Computed values

Crystal  Symmetry  Case  Theory  Result  measured
hexagonal cesium magnesium chloride  -  +0.75% [0001] uniaxial strain  HSE03  calculated smallest direct gap 6.183 eV  unstrained CsMgCl3 (P63/mmc): band gap 8.5 eV
nickel titanium sulfide NiTi2S4  No. 227  -  r2SCAN  density 3.92 g/cm³; energy above competing phases -2 meV/atom; cohesive energy 5.03 eV/atom; states at Fermi level 0.25 per eV per atom  -
ZnSe  Cmc21  -  PBE  volume 23.6 Å³/atom  ZnSe (F-43m): volume 22.55 Å³/atom (diffraction)
(AsCl3)(BrCl)  No. 1  -  r2SCAN+D4  net moment 0.00 μB/atom  -
manganese iron cobalt germanide MnFeCo4Ge2  No. 166  -  r2SCAN  energy of formation -0.26 eV/atom  -
InGa3Se2S2  No. 6  -  PBE+D3(BJ)  mean electron mass 0.14 m_e  -
antiperovskite lithium oxybromide  No. 221  -  r2SCAN+rVV10  density 3.18 g/cm³; energy above competing phases 34 meV/atom; cohesive energy 3.70 eV/atom  -
Cu4VPCl6  No. 216  -  r2SCAN+U  volume 23.3 Å³/atom  -